Reported measurements

| compound | cell volume V, lab-measured |
|---|---|
| Si (face-centred cubic, Fd-3m, 8 atoms per cell) | 160.2 Å³, or 20.02 Å³ per atom |
| CuH12C6N2O8 (Fdd2, 232 atoms per cell, 100 K, diffraction) | 2041 Å³, or 8.80 Å³ per atom |